With a Pourbaix diagram (r2SCAN+rVV10, with tabulated energies of ions and oxides), we obtain for rhombohedral BiAlO3 (R3c, #161) a worst-case fractional loss of atoms except O and H by dissolution or volatilisation at pH 7 for potentials from −0.7 to 0.7 V of 25 % and a highest energy above the Pourbaix hull at pH 7 for potentials from −0.7 to 0.7 V of 0.67 eV/atom.
With a Pourbaix diagram (r2SCAN+rVV10, with tabulated energies of ions and oxides), we obtain for Bi4Te3Se3 (R-3m, #166) a worst-case fractional loss of atoms except O and H by dissolution or volatilisation at pH 7 for potentials from −0.7 to 0.7 V of 60 %, a volume ratio of oxygen-containing solid products to the parent phase at its least stable potential between −0.7 and 0.7 V at pH 7 of 0.7 and a highest energy above the Pourbaix hull at pH 7 for potentials from −0.7 to 0.7 V of 0.71 eV/atom.